Compound; Space group; Theory; Worst-case fractional loss of atoms except O and H by dissolution or volatilisation at pH 7 for potentials from −0.7 to 0.7 V [%]; Volume of O-bearing solid corrosion products normalised to the parent volume where the parent is least stable in the −0.7 to 0.7 V window at pH 7; Highest energy above the Pourbaix hull at pH 7 for potentials from −0.7 to 0.7 V [eV/atom]
AgBiCdSe3; Cmcm; a Pourbaix diagram (r²SCAN, with tabulated energies of ions and oxides); 58; 0.0; 0.59